Simulation summary

When Au1 Hg7 In32 Se24 (#1) is calculated with r2SCAN+rVV10, the E_f is -0.40 eV per atom.
We ran HSE06 on V on Hf's site in amorphous HfSiO4 (mean over sites) (remark: this method failed its lab check; a learned potential made the glass) and found that its defect U_eff, charge state 0 is 1.34 eV and its defect U_eff, charge state -1 is 1.85 eV.
When ordered Hf0.5Zr0.5CrMo (#44) is calculated with PET-OMat-S (machine-learned potential), the V/N is 16.6 A^3/atom.
We ran r2SCAN with HSE06 band edges on interstitial O in brownmillerite Sr2In2O5 (Ima2) (in the growth that favours it most) (remark: further charges may be stable) and found that its E_form (EF at midgap) is 1.12 eV.
When MgRuGe (I4mm) is calculated with r²SCAN, the C_abs/V of a small sphere in water (400–700 nm) is 8.6 μm²/μm³ and the C_abs/V of a small sphere in water (700–1350 nm) is 1.8 μm²/μm³.
When In5 Mg2 (#15) is calculated with r²SCAN, the mean net atomic charge of Mg from Bader analysis is 1.39 e and the mean net atomic charge of In from Bader analysis is -0.56 e.
When a (110)-oriented surface of half-Heusler YPdBi (YPdBi termination above YPdBi) is calculated with r²SCAN, the workfunction is 3.54 eV.
We ran r²SCAN on As2 Ru1 Zr6 (#189) and found that its spectral reflectance R(λ) at 450 nm is 51 %, its spectral reflectance R(λ) at 550 nm is 54 %, its spectral reflectance R(λ) at 633 nm is 57 % and its spectral reflectance R(λ) at 650 nm is 58 %.
When C5H5AgO4 (#15) is calculated with HSE06, the calculated direct band gap is 4.88 eV and the calculated band gap with SOC is 4.37 eV.
When BaLaMnS4 (Cmcm) is calculated with r²SCAN, the mean net atomic charge of Ba from Bader analysis is 1.48 e, the mean net atomic charge of La from Bader analysis is 1.98 e, the mean net atomic charge of Mn from Bader analysis is 1.33 e and the mean net atomic charge of S from Bader analysis is -1.20 e.
When tetragonal Mn3Ge (#139) is calculated with r²SCAN, the electronic density of states at the Fermi level N(EF) is 0.48 per eV per atom.
When V_Hf-mediated La_Hf diffusion in monoclinic HfO2 (-5 charge state) is calculated with r²SCAN (remark: this method missed its lab check), the barrier height for migration in the [0 0 1] direction is 3.04 eV.
When Co1 La6 Zn2 (#189) is calculated with r²SCAN, the electronic density of states at the Fermi level N(EF) is 1.15 per eV per atom.
When aluminum at the magnesium position in Cu2 Ge1 Mg1 Te4 (#121) is calculated with HSE06, the (+1/0) donor level above the valence band is 0.85 eV and the (+1/0) donor level below the conduction band is 0.03 eV.
We ran r²SCAN on Pd13Tl2 (Fmmm) (remark: the magnetic order is undecided) and found that its maximum atomic magnetic moment μ_max is 0.29 μB, its magnetic polarization J is 0.11 T, its Fermi-level spin polarization magnitude is 57 % and its energetic preference for ferromagnetism over the lowest-lying alternative ordering is 0.0 meV per magnetic atom.
When Mn6O7F5 (Amm2) is calculated with HSE06, the calculated electronic band gap is 2.24 eV.
When a titanium-site vacancy in Ge1 O14 Ti3 Y4 (#166) is calculated with r2SCAN with HSE06 band edges, the (+1/0) donor level above the valence band is 1.67 eV, the (+1/0) donor level below the conduction band is 2.82 eV, the (0/−4) transition level above the valence band is 1.73 eV and the (0/−4) transition level below the conduction band is 2.76 eV.
When Ca17Mg11Al (Cm) is calculated with r²SCAN, the magnetic polarization J is 0.003 T and the P(EF) is 0.0 %.
We ran r2SCAN with HSE06 band edges on aluminum at the zirconium position in α-ZrW2O8 (in the growth limit that most favours this defect) (remark: further charges may be stable) and found that its E_form (EF at midgap) is 1.08 eV.
We ran r²SCAN on Al4 Cr1 Hf1 (#51) and found that its worst-axis resistivity scaling figure of merit ρ0 × λ is 40.7 ×10⁻¹⁶ Ω m².
When Na1 Nb3 O8 (#59) is calculated with r²SCAN, the V/N is 14.2 A^3/atom. Measurements on it find a volume of 14.05 Å³/atom (diffraction).
We ran r2SCAN+rVV10 on Te2 V1 (#12) and found that its average second-order on-site IFC of V atoms is 104 N/m and its average second-order on-site IFC of Te atoms is 105 N/m.
When Ir1 Ni1 Y2 (#225) is calculated with r²SCAN, the Y 4d projected DOS at the Fermi level (states/eV per Y atom) is 0.39, the Ni 3d projected DOS at the Fermi level (states/eV per Ni atom) is 0.50 and the Ir 5d projected DOS at the Fermi level (states/eV per Ir atom) is 0.36.
We ran r²SCAN on Ga1 Ge3 Rh4 (#146) and found that its dNN(Rh–Ge) is 2.46 Å and its dNN(Rh–Ga) is 2.52 Å.
We ran r²SCAN on As1 H1 Hf1 (#187) and found that its average volume of hafnium atoms by Bader partitioning is 12.4 Å³, its average volume of arsenic atoms by Bader partitioning is 22.3 Å³ and its average volume of hydrogen atoms by Bader partitioning is 5.7 Å³.
When a neutral copper-site vacancy in Cu2 Nb1 Si4 Zr1 (#99) (supercell size: 32 atoms) is calculated with PBEsol, the DOS within ~0.4 eV of EF is 0.259 states/eV per atom.
When HfSb (P213) is calculated with r²SCAN, the K0 is 118 GPa.
We ran r²SCAN on Ni3 Sb2 Se2 (#12) and found that its calculated band gap with SOC is 0.00 eV.
We ran r2SCAN with spin–orbit coupling on 1T-CrTe2 (P-3m1) and found that its magnetocrystalline anisotropy K is -2.39 MJ/m³, its MAE is -1.2 meV per magnetic atom and its μ₀M_spin is 0.38 T. Experiment gives it a saturation moment per atom of 0.5667 μB.
When Br6 Cs1 Er1 Mn1 (#149) is calculated with r2SCAN+U+rVV10, the dNN(Mn–Br) is 2.70 Å, the dNN(Er–Br) is 2.76 Å and the dNN(Cs–Br) is 3.56 Å.
When La3CoO6 (Cmc21) (at 600 K) is calculated with r2SCAN+U, the median heat-carrier MFP is 19 nm, the median group velocity vg of the heat carriers is 2.5 km s⁻¹ and the median phonon lifetime (heat-carrying modes) is 5.3 ps.
When Fm-3m BaO(100) on Fm-3m CaF2(111) is calculated with r2SCAN+rVV10, the work of separation per unit area is 0.334 J/m^2, the minimum distance across the interface d_min is 2.31 Å and the interface dipole potential is -0.856 eV.